Ba2Mn3CoAs4 (space group Ibam, No. 72); r2SCAN; maximum local magnetic moment: 3.91 μB; μ0M: 0.00 T; Fermi-level spin polarization magnitude: 0.0 %; energy of the lowest non-ferromagnetic order relative to the ferromagnetic state: -264 meV per magnetic atom
PbZrCl2 (space group P-6m2, No. 187); optB86b-vdW; ρ: 5.88 g/cm³; DOS at EF: 0.26 per eV per atom
Pt2Cu3 (space group P-3m1, No. 164); PET-OMAD-S (machine-learned potential); elastic modulus C44: 4.29 GPa; polycrystalline Poisson's ratio ν (Hill average): 0.440
SnVS2 (space group P6_3/mmc, No. 194); r2SCAN; net spin moment: 0.00 μB/atom
ReC2 (space group P6_3/mmc, No. 194), in the ReB2 lattice; r²SCAN+SOC; calculated band gap: 0.00 eV
V3CrO8 (space group Cmmm), +1.5% biaxial strain in the (001) plane; PBEsol; length of lattice vector a: 6.465 Å; lattice parameter b: 6.490 Å; cell length c: 5.567 Å; ρ: 4.732 g/cm³; average nearest-neighbour interatomic distance: 1.889 Å; min. Cr–1NN distance: 1.926 Å
La3O3(BO3) (space group Cmc2_1, No. 36); r2SCAN (remark: without LO-TO splitting); highest optical phonon frequency at Γ: 1180 cm-1
NiTa2Se2S3 (space group Cmc21); r²SCAN+rVV10; ρ: 6.72 g/cm³; ΔE vs. competing phases: 17 meV/atom; E_coh per atom: 5.50 eV per atom; DOS at EF: 0.15 per eV per atom
AlCu3 (space group P-6m2, No. 187); PET-OMat-S (machine-learned potential); mean atomic volume: 12.7 Å³ per atom
Y3Sc6Tl2PbC3 (space group P-3m1, No. 164); isotropic Eliashberg theory in r²SCAN; Tc obtained from the isotropic Eliashberg equations with the r²SCAN functional: 0.0 K
rubidium tantalate (space group Pm-3m, No. 221); r²SCAN+rVV10; ρ: 8.01 g/cm³; E_coh per atom: 6.41 eV per atom
Ga3AlP4 (space group P-4m2); PBEsol; bulk elastic modulus: 85 GPa
BPSe4 (space group I-4, No. 82); LDA; elastic modulus C13: 34.09 GPa; elastic modulus C33: 55.89 GPa; elastic modulus C44: 38.07 GPa; polycrystalline Poisson's ratio ν (Hill average): 0.246; longitudinal acoustic velocity (polycrystalline average): 3.695 km s⁻¹; isotropic aggregate VS: 2.146 km s⁻¹
ScTc3C (space group Pm-3m, No. 221); r²SCAN, from the optical spectrum; Drude plasma frequency: 5.39 eV
KPaOF4 (space group C2/m); r²SCAN+rVV10; mean atomic volume: 16.7 Å³ per atom
gray arsenic, 2D form, thickness of 2 layers; PBEsol+D3(BJ); energy of cleavage: 1.21 J m⁻²
Mg4TlAg3 (space group Im-3m); RPBE; formation energy: -0.16 eV per atom
Pb2BiTaO6 (space group Pmm2, No. 25), under an applied pressure of 1.5 GPa; HSE06@PBE; calculated lowest direct bandgap: 2.696 eV
wurtzite InN (space group P63mc), -2.4% biaxial strain in the (0001) plane; HSE06+D3(BJ); calculated lowest direct bandgap: 0.701 eV; vs measured: unstrained InN (P63mc): band gap 0.7 eV (photoluminescence)
EuAlGeH (space group P3m1); r2SCAN; formation energy: -0.64 eV per atom
Be3Ti2N4 (space group P6_3/mmc, No. 194); r2SCAN; ρ: 4.11 g/cm³; ΔE vs. competing phases: 56 meV/atom; E_coh per atom: 5.92 eV per atom; DOS at EF: 0.20 per eV per atom
cesium hexafluorobismuthate (space group Fm-3m, No. 225); HSE06; calculated band gap: 5.77 eV
TiSnSiO6 (space group P1, No. 1); r2SCAN; ρ: 3.676 g/cm³; average nearest-neighbour interatomic distance: 1.711 Å; length of lattice vector a: 5.193 Å; lattice parameter b: 5.260 Å; cell length c: 5.314 Å; average bond length from Si to its 4 closest atoms: 1.631 Å
FePaO4 (space group I4_1/amd, No. 141); PET-OMat, quasi-harmonic to first order (on a structure that the potential relaxed and DFT didn't); mean linear thermal expansivity at 300 K calculated with a machine-learned force field (MLFF): 3.7 10⁻⁶/K; mean linear thermal expansion coefficient from 300 to 1000 K predicted by a machine-learning potential: 4.8 10⁻⁶/K; MLIP-predicted mode-averaged Gruneisen parameter at T = 300 K: 0.83; axial thermal expansivity along a at T = 300 K using a machine-learned force field: 2.5 10⁻⁶/K; MLIP-predicted axial thermal expansion coefficient αb at 300 K: 2.5 10⁻⁶/K; linear thermal expansion coefficient αc at 300 K calculated with a machine learning interatomic potential: 6.3 10⁻⁶/K
antifluorite rubidium selenide (space group Fm-3m, No. 225), +2.4% (110) biaxial strain; PBEsol; calculated band gap: 1.62 eV
CaBr2 (space group Pnma); HSE06; calculated band gap: 4.95 eV
ScMgSi (space group Cmcm, No. 63); r2SCAN; net spin moment: 0.00 μB/atom
YFeGa3Ge (space group I4mm, No. 107); PBE; mean atomic volume: 18.1 Å³ per atom
ordered Al0.5In0.5GaO3 (space group R3, No. 146); MACE-MPA-0 (machine-learned potential); GH: 82.63 GPa; Young's modulus (Voigt–Reuss–Hill average): 215.9 GPa; elastic modulus C11: 332.0 GPa; elastic modulus C12: 152.4 GPa; elastic modulus C13: 108.4 GPa; elastic modulus C33: 285.4 GPa
MoIrAl (space group F-43m, No. 216); r²SCAN+D4; formation energy: -0.42 eV per atom
CaHgSn (space group P6_3/mmc, No. 194); r2SCAN; mean atomic volume: 27.4 Å³ per atom
Ti4NiBe (space group Cmmm, No. 65); r²SCAN+rVV10; formation energy: -0.15 eV per atom